{"compound": "Ca2AsI", "space_group": "No. 156", "method": "HSE06@PBE", "computed band-gap energy [eV]": 2.78}
{"compound": "orthorhombic As2O5", "method": "DFT-PBE", "computed band-gap energy [eV]": 1.46}
{"compound": "Na3YBi2Se6", "space_group": "C2/m", "method": "DFT-HSE06", "computed band-gap energy [eV]": 2.38}
{"compound": "Mn3Ta2Se8", "space_group": "No. 55", "method": "DFT-HSE06", "computed band-gap energy [eV]": 0.00}
{"compound": "BaLu2F8", "space_group": "No. 12", "method": "DFT-HSE06", "computed band-gap energy [eV]": 9.45}
{"compound": "Tl2MnIn2Cl6", "space_group": "No. 12", "method": "DFT-HSE06", "computed band-gap energy [eV]": 2.54}
{"compound": "MgCoO3", "space_group": "No. 62", "method": "DFT-HSE06", "computed band-gap energy [eV]": 1.27}
{"compound": "Fe4Ta2O9", "space_group": "No. 9", "method": "r2SCAN+U", "computed band-gap energy [eV]": 2.48}
{"compound": "β-PbO", "space_group": "No. 57", "method": "GW (G0W0@r2SCAN)", "computed band-gap energy [eV]": 3.20, "experiment": "band gap = 2.8 eV (massicot (β), approximate value)"}
{"compound": "Bi2Sn2Te5", "space_group": "No. 164", "method": "r2SCAN+rVV10", "computed band-gap energy [eV]": 0.00}
{"compound": "CuPS3", "space_group": "No. 136", "method": "DFT-HSE06", "computed band-gap energy [eV]": 2.24, "experiment": "band gap = 2.2 eV (298 K, UV-vis diffuse reflectance)"}
{"compound": "C6H13NO4", "space_group": "No. 13", "method": "DFT-HSE06", "computed band-gap energy [eV]": 4.96}